Simulation summary

r²SCAN run on GaInMgTe4 (No. 82) finished: bulk modulus B0 = 29 GPa
EAM (force field) run on CoPtPd5 (R3m) finished: bulk modulus B0 = 218 GPa
r²SCAN run on Hf5Ru4Cu (P4/mmm) finished: bulk modulus B0 = 189 GPa
r²SCAN run on Ru2GdSiC (No. 63) finished: bulk modulus B0 = 193 GPa
r²SCAN run on Ti2CuZn3 (Pmm2) finished: bulk modulus B0 = 121 GPa
r²SCAN run on InAuAg6 (No. 187) finished: bulk modulus B0 = 104 GPa
r²SCAN run on Zn4Se3S (No. 121) finished: bulk modulus B0 = 68 GPa
r²SCAN run on Y2Ir4Ga3Sn (P-4m2) finished: bulk modulus B0 = 149 GPa
GGA-PBEsol run on Ni2MgSi (No. 225) finished: bulk modulus B0 = 159 GPa
r²SCAN run on Cs2H2SiP4O14 (No. 2) finished: bulk modulus B0 = 25 GPa
PET-OMat-S (machine-learned potential) run on Mo2WTaC4 (No. 156) finished: bulk modulus B0 = 336 GPa
r²SCAN run on CuInSbSe4 (Imma) finished: bulk modulus B0 = 64 GPa
r²SCAN run on Al6PtSr (No. 123) finished: bulk modulus B0 = 83 GPa
r²SCAN run on PdFe3 (No. 225) finished: bulk modulus B0 = 179 GPa
HSE run on CuCdBa (No. 187) finished: bulk modulus B0 = 28 GPa
r2SCAN+U run on Mn3P4O14 (No. 2) finished: bulk modulus B0 = 35 GPa
r²SCAN run on Zn4TiHf3 (No. 123) finished: bulk modulus B0 = 122 GPa
r²SCAN run on Mn2SrC2 (No. 139) finished: bulk modulus B0 = 120 GPa
r2SCAN+rVV10 run on Sm(CO3)(OH) (No. 19) finished: bulk modulus B0 = 83 GPa
r²SCAN run on Al8RhSc2 (No. 123) finished: bulk modulus B0 = 103 GPa
r2SCAN+rVV10 run on C20H20Cl2MnN4O2 (No. 2) finished: bulk modulus B0 = 16 GPa
r²SCAN run on BaNbTeO6 (P-31c) finished: bulk modulus B0 = 86 GPa
r²SCAN run on Al3Cu2Sr (No. 191) finished: bulk modulus B0 = 83 GPa
r2SCAN+U run on Mn2O3 (No. 148) finished: bulk modulus B0 = 177 GPa; vs observed: Mn2O3 (Ia-3): bulk modulus 169.1 GPa (powder, synchrotron X-ray diffraction in a diamond anvil cell)
GGA-PBEsol run on NiWZr2 (No. 123) finished: bulk modulus B0 = 158 GPa
PET-OMAD-S (machine-learned potential) run on TaZrHf2Si2 (No. 42) finished: bulk modulus B0 = 140 GPa
r²SCAN run on Rh2MgSr2 (No. 71) finished: bulk modulus B0 = 57 GPa
r²SCAN run on Zn5Sr2Si3 (No. 99) finished: bulk modulus B0 = 70 GPa
r²SCAN run on Zn2Au2Mg2Sr (No. 166) finished: bulk modulus B0 = 59 GPa
r²SCAN run on Ca2PdAu3In2 (P3m1) finished: bulk modulus B0 = 78 GPa
r²SCAN run on layered perovskite Sr2RuO4 (I4/mmm) finished: bulk modulus B0 = 147 GPa
r²SCAN run on Ga6Ni4La (No. 187) finished: bulk modulus B0 = 125 GPa